First-principles data

- KMgVO4 (space group Cmcm): DFT (r2SCAN) V/N 13.3 Å³ per atom
- Al3BN2As2 (space group P3m1, No. 156): DFT (r2SCAN) lowest Γ-point phonon frequency excluding acoustic modes (imaginary reported as negative) 67.58 cm-1
- YbRu2Si2 (space group I4/mmm, No. 139): DFT (r2SCAN) ωp 2.65 eV, square root of the mean-square Fermi velocity 1.78 ×10⁵ m/s, λ × ρ0 17.0 ×10⁻¹⁶ Ω m², smallest principal plasma frequency 2.19 eV, largest intraband plasma frequency 2.85 eV, product of resistivity and electron mean free path along the most favourable axis 15.2 ×10⁻¹⁶ Ω m²
- BaS3 (space group P21212): hybrid DFT (HSE06) computed Eg (direct) 2.07 eV, computed Eg (with SOC) 1.98 eV; vs experimental value: BaS3 (P-421m): optical gap 2.6 eV (give or take 0.1, at room temperature, from a Tauc plot of transmittance, on a polycrystalline film), band gap 2.51 eV (nanostructure, diffuse reflectance)
- KAg2CuCl6 (space group P1, No. 1): r2SCAN+U+rVV10 E_form -0.93 eV atom⁻¹
- Ti3AlO (space group Pm-3m, No. 221): DFT (r2SCAN) interband ε2 at 0.5 eV 51, interband ε2 at 0.75 eV 41, interband ε2 at 1 eV 23, interband ε2 at 1.25 eV 17, interband ε2 at 1.5 eV 21, interband ε2 at 2 eV 23
- Cd6Si5Sb12 (space group I-43m, No. 217): DFT (r2SCAN) ρ 4.87 g/cm3, cohesion energy 2.55 eV atom⁻¹, density of states at the Fermi level 0.04 per eV per atom
- YRuIn3 (space group Pm-3m, No. 221): DFT (r2SCAN) K0 99 GPa
- Li2SrThF8 (space group I-4, No. 82): DFT (r2SCAN) K0 68 GPa
- YCoGa3 (space group Pm-3m, No. 221): DFT (r2SCAN) magnetic moment 0.07 μB per atom
- ordered Ta0.5Nb0.5 (space group Pmm2, No. 25): r2SCAN+SOC D(E) averaged from about 0.4 eV below to about 0.4 eV above EF 1.349 states/eV per atom, total-energy difference E − E(ordered Fd-3m) -3.259 meV per atom
- Mg2AgAu3 (space group P4/mmm): DFT (r2SCAN) unscreened free-electron (Drude) plasma energy 7.90 eV, −ε1/ε2 at 633 nm 2.2, solar-weighted absorptance of an optically thick sample 16 %, visible light transmittance of a 10 nm film 31 %, width of the hyperbolic region 0.00 eV, average interband contribution to Im(ε) in the 800–2500 nm range 37
- CaZn(AsO4)(OH) (space group P212121, No. 19): DFT (r2SCAN) (remark: signs depend on the cell's orientation) piezoelectric strain coefficient d14 -2.9 pC/N, piezoelectric strain coefficient d25 -0.5 pC/N, piezoelectric strain coefficient d36 -2.3 pC/N
- SmOs4B4 (space group P42/n, No. 86): DFT (r2SCAN) E_form -0.44 eV atom⁻¹
- In0.3125Ga0.6875As/In0.8125Al0.1875P heterojunction, (001) orientation, at the in-plane lattice constant of In0.3125Ga0.6875As: HSE06 with spin–orbit coupling CBO (In0.8125Al0.1875P − In0.3125Ga0.6875As) 0.480 eV, VBO (In0.3125Ga0.6875As − In0.8125Al0.1875P) 0.559 eV, computed band gap of In0.3125Ga0.6875As 0.793 eV, computed band gap of In0.8125Al0.1875P 1.832 eV
- Zr2OsPtSb2 (space group I-42d, No. 122): DFT (r2SCAN) 5s-projected electron count per Sb site in the occupied bands 1.5, antimony 5s band centre (filled states only, valence band top at zero) -10.04 eV, 5p-projected electron count per Sb site in the occupied bands 3.5, antimony 5p band centre (filled states only, valence band top at zero) -3.52 eV
- CdMoTeO6 (space group P-421m, No. 113), N incorporated on the O sublattice, at (0.28, 0.78, 0.79) on a 4e lattice site: DD-RSH-CAM (remark: further charges may be stable) (+3/-1) transition level above the valence band 2.10 eV, (+3/-1) transition level below the conduction band 3.13 eV
- CaCu2F9 (space group P321, No. 150): DFT (r2SCAN) (remark: without LO-TO splitting) highest phonon wavenumber at q = 0 (without LO–TO splitting) 600 cm-1
- Pd3Cu2Ga (space group Cmmm, No. 65): DFT (r2SCAN) V/N 13.5 Å³ per atom
- Sr2Pt4AlGe3 (space group P-4m2, No. 115), Si incorporated on the Ge sublattice (4-fold site), 1 out of 12: DFT (r2SCAN) substitution energy E_sub -0.30 eV
- NaAgSnS3 (space group Cc, No. 9), gap: G0W0, wavelength: 193, period: 100, width: 30, height: 150: Meep, on r2SCAN with the gap of G0W0@r2SCAN extinction ratio of the wire grid at 193 nm 42.9 dB, wire-grid transmittance T at λ = 193 nm 27 %
- trigonal SrZn2As2(0001) covered by orthorhombic Nb3B4(011): r2SCAN+rVV10 (remark: this method failed a lab check: work of separation) W_sep 2.73 J m⁻²
- ThSn2 (space group Cmcm, No. 63): DFT (r2SCAN) 5p-projected electron count per Sn site in the occupied bands 2.6, occupied Sn 5p band centre relative to EF -2.40 eV
- Ru5Ni (space group R32), (10-10) surface, 8.0 Å film: hybrid DFT (HSE06) D(E) averaged from about 0.2 eV below to about 0.2 eV above EF 0.899 states/eV per atom
- AlB2-type YB2 (space group P6/mmm, No. 191): linear response in r2SCAN electron-phonon coupling strength 0.41
- Cr2MoSe4Te2 (space group P3m1, No. 156), at a pressure of 3 GPa: rVV10 (remark: not the ground state; doubtful) computed band gap 0.00 eV
- SnCo3Ge2 (space group P6/mmm, No. 191): DFT (r2SCAN) V/N 14.3 Å³ per atom
- LiRuGa2 (space group Fm-3m, No. 225): DFT (r2SCAN) reflectance at 450 nm 58 %, reflectance at 550 nm 60 %, reflectance at 633 nm 62 %, reflectance at 650 nm 62 %
- Ba6IrPt2Au (space group R3, No. 146): DFT (r2SCAN) elastic stiffness C15 -1.4 GPa
- AuZn2Ga8 (space group C2/m, No. 12): DFT (r2SCAN) bulk resistivity times mean free path along the axis where the product is largest 20.2 ×10⁻¹⁶ Ω m²
- ordered WS1.5Te0.5 (space group P3m1, No. 156), -2% [11-20] uniaxial strain: rVV10 V/N 20.1 Å³ per atom
- AgPdRhO4 (space group Imma, No. 74): DFT (r2SCAN) low-frequency dielectric constant 19.6